According to r2SCAN meta-GGA, tetragonal TlIO4 (thallium periodate) (I41/a, #88) (remark: without LO-TO splitting) has a maximum zone-center phonon frequency (no LO-TO splitting) of 824 cm-1.

According to r²SCAN with HSE06 band edges, Si(B) in dolomite-type barium titanium borate (R-3, #148) (remark: further charges may be stable; The perfect crystal gains by a distortion that a defect or a carrier set off in another calculation, so it is probably unstable at 0 K, and these numbers are for the undistorted form) has a zero-phonon transition energy for hole capture by the q = 0 defect of 3.25 eV, a lattice relaxation energy for hole capture by the 0 charge state of 0.96 eV, an average phonon energy for hole capture in charge state 0 of 99 meV, a lower bound on the Huang–Rhys factor S for hole capture in charge state 0 of 9.7, a classical barrier ΔE_b for non-radiative hole capture in the 0 charge state of 1.37 eV and a free-to-bound emission peak (radiative hole capture, initial q = 0) of 2.29 eV.

At the r2SCAN meta-GGA level, monoclinic Ni3Pd4 (C2/m, #12) shows an avg. Bader vol. (Ni) of 11.0 Å³ and an avg. Bader vol. (Pd) of 15.0 Å³.

According to HSE06 hybrid DFT, the Sr(Hf)–Ta(Hf) pair in polar orthorhombic hafnia (Pca21, #29) (remark: some electrons of Sr_Hf–Ta_Hf(-4) may be the host's own) has a magnetic moment (q = -4) of 1 Bohr magnetons.

At the r2SCAN meta-GGA level, triclinic ordered AuIn0.8Ga0.2 (P1, #1) shows a nearest-neighbour bond length d(Au–Ga) of 2.61 Å and a nearest-neighbour bond length d(Au–In) of 2.76 Å.

At the HSE06 hybrid DFT level, the triclinic ordered NiPSe1.5S1.5 (112) surface (P1, #1) (terminated by S (out of PS), with Se, Ni, P (out of PS) and S beneath, from the bulk band edges) shows a surface IP of 6.39 eV.

At the r2SCAN meta-GGA level, YIr2Ga3 (Cmcm) shows a real part of the dielectric function at 633 nm of -3.0 and an imaginary part of the dielectric constant at a wavelength of 633 nm of 18.

According to r2SCAN meta-GGA, hexagonal TiNb2AlB8 (P6/mmm, #191) has an electric field gradient V_zz at Ti of 2.41 ×10²¹ V/m², a quadrupole asymmetry parameter for titanium of 0.00, a Ti quadrupolar coupling constant C_Q (absolute value) of 14.4 MHz, a highest zero-field quadrupole resonance frequency of the Ti nuclei of 3.08 MHz, an electric field gradient V_zz at Nb of 3.65 ×10²¹ V/m² and a quadrupole asymmetry parameter for niobium of 0.00.

According to r2SCAN meta-GGA, monoclinic SrAl2O4 (strontium aluminate) (C2, #5) (remark: signs depend on the cell's orientation) has a SHG coefficient d23 of 0.49 pm/V, a SHG coefficient d14 of -0.16 pm/V, a SHG coefficient d22 of 0.09 pm/V and a SHG coefficient d16 of -0.08 pm/V.

At the r2SCAN meta-GGA level, tetragonal BaMgPdSn2 (P4/nmm, #129) shows a Sn 5p PDOS per atom integrated over occupied states of 3.4 and an E_F-referenced center of mass of the occupied Sn 5p partial DOS of -2.08 eV.

According to r²SCAN with HSE06's shift, amorphous Si73Ba17Al10 oxynitride with 63% N (remark: a learned potential made the glass) has a theoretical Tauc optical gap of 4.582 eV and an index of refraction (n) for 633 nm light of 1.856.

At the r2SCAN meta-GGA level, GdPdAl (P-62m) shows a real part of the dielectric function at 633 nm of -2.5 and an imaginary part of the dielectric constant at a wavelength of 633 nm of 16.

At the r²SCAN+rVV10 level, C12H15ClO3S (C2) shows an E_form of -0.21 eV atom⁻¹.

According to r²SCAN with HSE06 band edges, Te vacancy in Zn5TeSe4 (I-4m2) (in the growth that favours it most) has a formation energy E_f of the defect with charge +2 for a Fermi level at the top of the valence band of -0.16 eV, a formation energy E_f of the defect with charge +1 for a Fermi level at the top of the valence band of 1.25 eV and a formation energy E_f of the defect with charge 0 for a Fermi level at the top of the valence band of 1.81 eV.

According to LAK, gamma-nickel orthosilicate has a volume per atom of 9.5 Å3/atom. In experiments on it, the volume is 9.30 Å³/atom (293 K, diffraction).

According to r²SCAN+rVV10, trigonal PbHgPuBr6 (P312, #149) has a theoretical direct gap E_g^dir of 0.40 eV and a theoretical band gap with SOC of 0.07 eV.